Crystal & Symmetry & Case & Functional & Remark & Result & experiment \\
\hline
half-Heusler TiPtGe & F$\bar{4}$3m & holes & r2SCAN+SOC & The undoped crystal's own electrons and holes change the coefficient by 10 μV/K or more up to 10¹⁹ per cm³ at 900 K, and the second set's often at heavier doping and lower temperature too. Those values hang on the gap, and on giving electrons and holes the same relaxation time & Seebeck coefficient at 600 K (doping 1e+18 per cm³) 681 μV/K; Seebeck coefficient at 600 K (doping 1e+19 per cm³) 484 μV/K; Seebeck coefficient at 600 K (doping 1e+20 per cm³) 289 μV/K; Seebeck coefficient at 600 K (doping 1e+21 per cm³) 123 μV/K & - \\
δ-gallium(II) selenide & - & - & r2SCAN+rVV10 & - & bulk over shear modulus 1.62; longitudinal sound speed 3.41 km/s; transverse sound speed 1.98 km/s; mean sound speed 2.20 km/s; Debye temperature 225 K; minimum lattice thermal conductivity 0.49 W/(m K) & GaSe (hexagonal, P63/mmc): Debye temperature 190 K (0 K) \\
YCr$_6$Si$_6$ & Amm2 & - & r²SCAN & - & shear modulus 109 GPa; Young's modulus 232 GPa; Poisson ratio 0.06; density 5.15 g/cm³; hydrostatic bulk modulus 83.6 GPa; universal anisotropy index 0.36 & - \\
RuOF & P4$_2$/m & - & r²SCAN & - & distance to the next valence band of its spin 0.00 eV & - \\
UNiAs$_2$ & P4/nmm & - & r²SCAN & - & states at the Fermi level per eV per atom of its element (U 6d) 0.23; states at the Fermi level per eV per atom of its element (U 5f) 1.13; states at the Fermi level per eV per atom of its element (Ni 3d) 0.53; states at the Fermi level per eV per atom of its element (As 4s) 0.010; states at the Fermi level per eV per atom of its element (As 4p) 0.18 & - \\
Rb$_2$BaPb$_2$S$_4$ & C2/m & - & r2SCAN+rVV10 & - & quadrupole coupling size (Ba) 40.7 MHz; highest NQR line (Ba) 20.4 MHz; field gradient Vzz (Pb) -21.0 ×10²¹ V/m²; field gradient's asymmetry (Pb) 0.04 & - \\
Ti$_5$Si$_3$C & P6$_3$/mcm & face: (0 0 1) & r2SCAN, with faces that a learned potential relaxed and DFT didn't & - & formation energy of a 5 nm particle, from slabs that a learned potential relaxed and DFT didn't -0.606 eV per atom & - \\
Nb3Ni5Sb5 & C2 & - & HSE06 & - & calculated band gap 0.71 eV & - \\
Li$_2$(OH)I & Pnma & holmium-for-lithium substitution, in the growth environment that most promotes this defect & r2SCAN with HSE06 band edges & - & formation energy with Fermi level at valence band top (charge +2) -0.63 eV; formation energy with Fermi level at valence band top (charge +1) 2.81 eV; formation energy with Fermi level at valence band top (charge 0) 7.45 eV; formation energy with Fermi level at valence band top (charge -1) 12.57 eV; formation energy with Fermi level at valence band top (charge -2) 18.80 eV & - \\
Y1.5La0.5O3 & Ia-3 & random alloy & HSE06 & - & calculated band gap 5.33 eV & - \\
HfZrNi$_2$ & Amm2 & - & PBEsol & - & lowest optical phonon at the zone centre (negative if imaginary) 107.1 cm⁻¹; electron-phonon coupling constant λ 0.352; electrons' mean free path at 300 K 5.880 nm & - \\
Ge3Se2O4 & P1 & - & r²SCAN & doubtful & hole mass (harmonic mean over directions) 1.839 m_e & - \\
SrCa3Sn4O12 & Pm & - & r²SCAN & - & density 5.76 g/cm³; energy above competing phases 8 meV/atom; cohesive energy 5.25 eV/atom & - \\
LaMn$_2$PN & Cmcm & - & r²SCAN & - & volume 15.6 Å³ per atom & - \\
YbPb & P4/mmm & neutral Pb vacancy, 32-atom cell, Pb-rich & r²SCAN & - & defect formation energy 1.51 eV & - \\
LaAuO & P4/nmm & - & MACE-MPA-0+D3(BJ) (machine-learned potential) & - & shear modulus (Hill average) 37.90 GPa; Young's modulus (Hill average) 101.2 GPa; elastic constant C11 154.4 GPa; elastic constant C12 63.86 GPa; elastic constant C13 81.94 GPa; elastic constant C33 157.3 GPa & - \\
Li$_2$MoO$_3$(TeO$_3$) & P2$_1$/c & - & r2SCANh & - & calculated least direct gap 4.25 eV & - \\
ScPt5Sb & P4/mmm & - & r²SCAN & - & energy of formation -0.82 eV per atom & - \\
Cd$_2$BeO$_3$ & Cmc2$_1$ & oxygen vacancy, Wyckoff site 4a, x = 0, y = 0.41, z = 0.16 & DD-RSH-CAM & further charges may be stable & transition level above valence band (+2/+1) 2.50 eV; transition level below conduction band (+2/+1) 0.60 eV; transition level above valence band (+1/0) 2.65 eV; transition level below conduction band (+1/0) 0.45 eV & - \\
Gd$_2$W$_4$O$_{15}$ & P2$_1$/c & - & HSE06 & - & calculated least direct gap 5.51 eV; calculated band gap with spin-orbit coupling 5.40 eV & - \\
SrMn$_2$(PO$_4$)$_2$ & R$\bar{3}$ & T/K = 300 & r2SCAN+U & - & lattice thermal conductivity within one 100 nm grain (a) 1.5 W/(m K); lattice thermal conductivity within one 100 nm grain (b) 1.5 W/(m K); lattice thermal conductivity within one 100 nm grain (c) 1.2 W/(m K) & - \\
Cu$_3$Nb$_2$O$_8$ & P$\bar{1}$ & - & BEEF-vdW & not the ground state & largest spin moment on one atom 0.591 μB & ordered moment 0.89 μB (triclinic, polar helicoidal magnetic phase, powder, for Cu, 1.6 K) \\
TlTbP$_2$Se$_6$ & P2$_1$ & - & r2SCAN and r2SCAN+rVV10 & - & static permittivity 12.4 & - \\
ScPuO3 & Pnma & - & r²SCAN & - & energy above hull 10 meV/atom; cohesive energy 6.79 eV/atom; density 8.69 g/cm³; formation energy with spin-orbit coupling -3.619 eV/atom & - \\